Calculated properties

[r²SCAN] S8SnZr4 (space group #166): interband contribution to ε2 at 0.5 eV = 10, interband contribution to ε2 at 0.75 eV = 1.9, interband contribution to ε2 at 1 eV = 0.39, interband contribution to ε2 at 1.25 eV = 0.60, interband contribution to ε2 at 1.5 eV = 0.80, interband contribution to ε2 at 2 eV = 1.7
[r2SCAN+rVV10 with the gap of HSE06, with independent particles] Na3Se4 (space group P1), gap: HSE06: thickness giving an optical density (OD) of 3 at a wavelength of 193 nm = 94 nm, refractive index n of the film at 193 nm = 2.19, k (film, λ = 193 nm) = 1.12
[LDA] Au3CsRb2Sb2 (space group #166), on the lattice of CsRb2Au3As2: calculated min. direct gap = 0.555 eV
[HSE06] SnTiV2 (space group #131): E_f = -0.15 eV/atom
[HSE06] In2AlAs3 (space group P63mc), Cd substituting for In (site 1 of 2), 1 in 16 (remark: doubtful): calculated maximum gap around the Fermi energy = 0.852 eV, total magnetization of the cell = 0.000 μ_B, max. atomic spin moment ms = 0.000 μ_B
[r²SCAN] BBaNaO3 (space group #12): energy separation between the two highest valence bands = 0.08 eV
[r²SCAN] Ag3La2Y (space group #123): cell volume per atom = 26.4 Å³ per atom
[r2SCAN+rVV10] SSe2Tl6 (space group #12): ⟨q_Bader⟩(Tl) = 0.45 e, ⟨q_Bader⟩(Se) = -0.87 e, ⟨q_Bader⟩(S) = -0.97 e
[r²SCAN] AlBa2F11Sn2 (space group #145): cell volume per atom = 16.1 Å³ per atom
[r2SCAN+rVV10] Cl2I5Rb3Sn2 (space group #139): n(Rb 4p) per atom summed over filled states = 6.0, band center ε_4p − E_VBM of occupied Rb states = -12.01 eV, n(Sn 5s) per atom summed over filled states = 1.9, band center ε_5s − E_VBM of occupied Sn states = -6.23 eV, n(Sn 5p) per atom summed over filled states = 1.7, n(I 5p) per atom summed over filled states = 5.4
[r²SCAN] CrB-type GeSr (space group #63): plasma frequency = 2.6 eV, rms Fermi velocity = 0.54 ×10⁶ m/s, electron–phonon coupling-weighted log-average phonon energy ħω_log = 13 meV, α²F(ω)/ω-weighted RMS phonon energy = 15 meV, product λ⟨ω²⟩ of electron-phonon coupling strength and mean-square phonon energy = 48 meV², phonon energy at 50% of the integrated e-ph coupling strength λ = 14 meV
[r2SCAN with HSE06 band edges] ZnTi(BO3)2 (space group P21/c), Si on B's site (remark: further charges may be stable): E_ZPL (hole capture, initial charge 0) = 3.34 eV, relaxation energy for hole capture in charge state 0 = 0.83 eV, mean phonon energy of the q → q + 1 hole-capture transition with q = 0 = 99 meV, lower-bound Huang-Rhys factor for capture of a hole by the defect with charge 0 = 8.3, classical activation energy for non-radiative capture of a hole by the defect with charge 0 = 1.90 eV, emission peak energy for radiative hole capture in charge state 0 = 2.51 eV
[r²SCAN] Cu3Si (space group #221), on the lattice of Ni3Si: density of states within about 0.2 eV of the Fermi energy = 0.233 states/eV per atom, mean Fermi speed = 10.77 10⁵ m/s, unscreened plasma energy averaged over polarisation directions = 8.526 eV, orientationally averaged ρλ figure of merit = 7.643 10⁻¹⁶ Ω m²
[r2SCAN+U] CCoLi3O7P (space group #11): electric field gradient (EFG) Vzz at phosphorus nuclei = 1.13 ×10²¹ V/m², ηQ(P) = 0.87
[PBEsol] orthorhombic BeN2Si (space group #33), +1.6% biaxial strain in the (001) plane, other dimensions held (remark: without LO-TO splitting): highest optical phonon frequency at Γ = 901 cm^-1
[r²SCAN] Ti2C (space group R-3m), (10-11) surface, ending in Ti over C: electron work function = 3.10 eV
[r2SCAN + spin-orbit coupling] InNaS2 (space group #166), electrons: maximum S²σ/τ at room temperature = 8.9 ×10¹⁰ W/(m K² s), maximum S²σ/τ at 600 K = 25 ×10¹⁰ W/(m K² s), maximum S²σ/τ at 900 K = 46 ×10¹⁰ W/(m K² s)
[r²SCAN] AgO (space group #12): cell volume per atom = 13.3 Å³ per atom; vs experiment: AgO (C2/c): volume = 13.31 Å³/atom (diffraction)
[r²SCAN] Hf2LiN4Pr (space group #63): hole effective mass along [001] = 0.49 m₀, effective hole mass parallel to a = 2.2 m₀, b-axis hole effective mass = 4.8 m₀
[r2SCAN+rVV10] As4Ba3Pd (space group #71): plasma frequency ωp = 1.17 eV, root-mean-square Fermi velocity = 2.64 ×10⁵ m/s, resistivity–mean free path product (ρλ) = 103 ×10⁻¹⁶ Ω m², minimum plasma frequency = 0.53 eV, max. plasma freq. = 1.73 eV, ρλ along the most favorable axis = 52.0 ×10⁻¹⁶ Ω m²
[r²SCAN] Al3Au4GeLa2 (space group #115): plasma frequency ωp = 4.75 eV, root-mean-square Fermi velocity = 6.05 ×10⁵ m/s, resistivity–mean free path product (ρλ) = 14.0 ×10⁻¹⁶ Ω m², minimum plasma frequency = 3.19 eV, max. plasma freq. = 5.36 eV, ρλ along the most favorable axis = 11.4 ×10⁻¹⁶ Ω m²
[r2SCAN + spin-orbit coupling] BrNaO3 (space group #198), holes (remark: The holes are so heavy that they may hop rather than move in bands, which the calculation assumes): thermopower S with 1e+18 carriers/cm³ at 600 K = 832 μV K⁻¹, thermopower S with 1e+19 carriers/cm³ at 600 K = 634 μV K⁻¹, thermopower S with 1e+20 carriers/cm³ at 600 K = 435 μV K⁻¹, thermopower S with 1e+21 carriers/cm³ at 600 K = 232 μV K⁻¹
[r²SCAN] Ba3Dy2P4S16 (space group #60): cell volume per atom = 25.3 Å³ per atom; vs experiment: volume = 24.72 Å³/atom (293 K, diffraction)
[r2SCAN+rVV10] tetragonal In (101)/cubic CdS (110): closest atomic contact across the interface = 2.62 Å, interface dipole potential step ΔV = -0.956 eV